First-principles data

| Formula | Symmetry | Case | expt. | Method | Remark | Result |
|---|---|---|---|---|---|---|
| O4 Ta1 V1 | C2/m | - | - | r²SCAN | - | volume 11.1 Å³ per atom |
| Ni1 Se1 Ta4 | P4/nmm | - | - | r2SCAN+rVV10 | - | density 13.86 g/cm³; energy above competing phases 71 meV/atom; cohesive energy 7.15 eV/atom; states at Fermi level 0.56 per eV per atom |
| In1 Ni2 O6 Ru1 | R3 | start: HSE06 | - | DFT (HSE06) | - | band gap of the HSE06 run from which G0W0 starts 1.79 eV |
| Cl1 O3 Rb1 | R3m | - | - | PBEsol | - | calculated smallest direct gap 5.092 eV |
| as-grown Ge:Zn (Zn concentration 10^15.4 cm⁻³, growth at 700 °C) | - | - | - | VASP (PBEsol) | in holes, at the solubility limit | log10 of the doping limit per cm³ 19.89 |
| MgO (magnesium oxide) | - | - | static permittivity = 9.65 (periclase, at 1 MHz) | LDA | - | static dielectric constant 9.7 |
| cubic boron phosphide | - | at p = 10 GPa | BP (zinc blende, F-43m) at ambient pressure: band gap = 2.0 eV | GW (G0W0@PBE) | - | calculated band gap 1.83 eV |
| Al1 La1 Si1 | P-6m2 | - | - | PBE | doubtful | density of states within about 0.2 eV of the Fermi level 0.255 states/eV per atom |
| K2IrO3 | Immm | - | - | the learned potential PET-MAD, at its own relaxed structure and not DFT's | - | volume in a learned potential, at its own relaxed structure 17.00 Å³ per atom; formation energy in a learned potential, at its own relaxed structures -1.224 eV per atom; energy above rivals in a learned potential, at its own relaxed structures 54 meV per atom |
| GaAs (gallium arsenide) | - | - | highest zone-centre phonon = 269 cm⁻¹ (far-infrared ellipsometry) | PBEsol | without LO-TO splitting | highest zone-center phonon 263 cm⁻¹ |
| Fe1 Sc1 Si1 | Pnma | NM calculation | - | r²SCAN | - | volume 14.5 Å³ per atom |
| Cl1 Cs2 F5 Pb2 | Imm2 | - | - | r2SCAN+rVV10 | - | density 5.63 g/cm³; energy above competing phases 49 meV/atom; cohesive energy 3.92 eV/atom |
| CsCu(OH)3 | Cmcm | - | - | r²SCAN | - | formation energy -1.10 eV per atom |
| Ga2AlAs2Sb | I-4m2 | - | - | PBEsol | - | lowest optical phonon at the zone centre (negative if imaginary) 54.75 cm⁻¹; mean lattice thermal conductivity at 300 K 21.06 W/(m K); lattice thermal conductivity across the c axis at 300 K 24.68 W/(m K); lattice thermal conductivity along the c axis at 300 K 13.81 W/(m K); mean lattice thermal conductivity at 300 K with a single isotope of each element 21.35 W/(m K) |
| Ti3CN2 | P-3m1 | (10-10) surface, 5.2 Å film | - | PBE | - | density of states within about 0.2 eV of the Fermi level 0.506 states/eV per atom |
| RhInSn | F-43m | - | - | PBEsol with the coupling to phonons | - | Sommerfeld coefficient γ 5.65 mJ/(mol K²) |